At the HSE06 level, the LiZnPO4·H2O(110) surface (Pna2_1) (terminated by half a layer of Li2H4 over O, from the bulk band edges) shows an E_vac − E_VBM of 8.0 eV.
According to BEEF-vdW, Li3As (lithium arsenide) (P6_3/mmc) has a cell volume per atom of 16 Å^3/atom. When it is measured, the volume is 16.27 Å³/atom (diffraction).